Computed values

ZrSn2O6 (space group P-31m) by DFT (r2SCAN) -> atomic volume 12 Å^3/atom
orthorhombic RbLuAlF7 (space group Cmcm, no. 63) by DFT (r2SCAN) -> atomic volume 14 Å^3/atom
rhombohedral Al4PAs3 (space group R3m, no. 160) by PET-OMat-S (machine-learned potential) -> atomic volume 23 Å^3/atom
monoclinic CrSeO4 (space group Pm, no. 6) by DFT (r2SCAN) -> calculated energy band gap 1.2 eV
2H-ZnSe by DFT-PBEsol (remark: doubtful) -> average electronic part of the relative permittivity 7.262 [measured: ZnSe (F-43m): electronic permittivity = 5.75 (286 K)]
scheelite-type BaWO4 by DFT (r2SCAN) -> E_ST (hole) 0.70 eV, self-trapped hole (STH) level above E_v 2.39 eV
LiPt2Ga (space group Fm-3m), (110) surface by DFT-PBE -> WF 4.5 eV
rocksalt LiF, pressurized to 20 GPa by DFT-PBE -> bulk modulus B 144 GPa [measured: LiF (NaCl structure, Fm-3m) at ambient pressure: bulk modulus = 67.1 GPa (298 K, adiabatic)]
tetragonal BaH2 (space group P4/nmm, no. 129) by hybrid DFT (HSE06) -> calculated minimum direct energy gap 4.38 eV
hexagonal WC, (10-10) biaxial strain, ε = +2.25% by DFT-PBEsol -> lowest ω_opt(Γ) (< 0 if imaginary) 527.6 cm⁻¹, λ_ep 0.136, electronic mean free path ℓ at 300 K 26.98 nm
BaCuBiAs (space group I4/mmm) by r2SCAN+rVV10 -> D_calc 7.39 g/cm^3, atomisation energy per atom 3.65 eV per atom, N(E_F) 0.437 per eV per atom
orthorhombic NaClO4 (space group Cmcm, no. 63) by r2SCAN+rVV10 -> formation energy per atom -0.7 eV per atom [measured: formation enthalpy = -383.3 kJ/mol, or -0.6621 eV/atom (298 K)]
tetragonal SrSnP (space group P4/nmm, no. 129) by DFT (r2SCAN) -> formation energy per atom -0.9 eV per atom
AgLuS2 (space group I41md) by DFT-PBE -> magnetization M 0.0 μB per atom
rhombohedral Zr2Al4C5 (space group R-3m, no. 166) by DFT (r2SCAN) -> D_calc 4.40 g/cm^3, E_compound − E_competing phases 28 meV atom⁻¹, atomisation energy per atom 6.31 eV per atom, N(E_F) 0.17 per eV per atom
orthorhombic TlBiMo2O8 (space group I222, no. 23) by G0W0 with spin-orbit coupling -> calculated energy band gap 3.9 eV
B1 BaS by DFT-PBEsol (remark: without LO-TO splitting) -> highest phonon wavenumber at q = 0 (without LO–TO splitting) 145 cm⁻¹ [measured: highest zone-centre phonon = 150 cm⁻¹ (infrared reflection TO mode)]
tetragonal TaNbN (space group P4/nmm, no. 129) by DFT-PBEsol -> formation energy per atom -0.8 eV per atom
double perovskite NiMn2ReO6 by r2SCAN+U -> D_calc 7.13 g/cm^3, E_compound − E_competing phases 46 meV atom⁻¹
hexagonal LiCaP (space group P63/mmc, no. 194) by DFT (r2SCAN) -> D_calc 2.24 g/cm^3, E_compound − E_competing phases 25 meV atom⁻¹, atomisation energy per atom 3.52 eV per atom
orthorhombic RuP4H4 (space group C2221, no. 20) by hybrid DFT (HSE06) -> calculated energy band gap 2.8 eV
cubic Ca3PCl3, (001) biaxial strain, ε = -1.5% by DFT-PBEsol -> lowest ω_opt(Γ) (< 0 if imaginary) 60.76 cm⁻¹, average lattice thermal conductivity at 300 K 3.766 W/mK, κ_L perpendicular to c at 300 K 3.910 W/mK, κ_ph ∥ c at 300 K 3.478 W/mK, direction-averaged lattice contribution to the thermal conductivity at 300 K with every element isotopically pure 3.834 W/mK
cubic MnPd3O4 (space group Pm-3n, no. 223) by r2SCAN+U -> magnetization M 0.0 μB per atom
cubic RbI2Cl (space group P213, no. 198) by r2SCAN+rVV10 -> atomic volume 39 Å^3/atom
tetragonal La4IrSbSe2 (space group I4/mmm, no. 139) by DFT-PBE -> D_calc 7.04 g/cm^3, E_compound − E_competing phases 71 meV atom⁻¹, atomisation energy per atom 5.44 eV per atom, N(E_F) 1.03 per eV per atom
tetragonal TaReTe (space group P4/nmm, no. 129), spin-unpolarized by DFT-PBE -> D_calc 11.97 g/cm^3, atomisation energy per atom 6.04 eV per atom, N(E_F) 0.61 per eV per atom
monoclinic RbCu3Te2 (space group C2/m, no. 12) by DFT (r2SCAN) -> magnetization M 0.0 μB per atom
B20 NiSi (space group P213), (001) surface, 6.7 Å film by r2SCAN+rVV10 -> WF 4.7 eV [measured: NiSi (Pnma): work function = 4.84 eV]
tetragonal ScMn2AlAs (space group I4mm, no. 107), ferromagnetic (110) sheets with alternating magnetization by DFT-PBEsol -> magnetization M 0.0 μB per atom
tetragonal SrRh2P2 (space group I4/mmm, no. 139) by r2SCAN+rVV10 -> electronic density of states near the Fermi level (within about 0.2 eV) 0.578 states/eV per atom
tetragonal KCuH2 (space group I-42d, no. 122) by DFT (r2SCAN) -> D_calc 3.26 g/cm^3, E_compound − E_competing phases 48 meV atom⁻¹, atomisation energy per atom 2.50 eV per atom
La2NiOsI (space group P-6m2) by DFT (r2SCAN) -> maximum local magnetic moment 0.05 Bohr magnetons, magnetisation μ_0M 0.04 T, absolute spin polarisation at the Fermi level 23 %, energy gain of the FM state over the most stable alternative spin configuration 2 meV per magnetic atom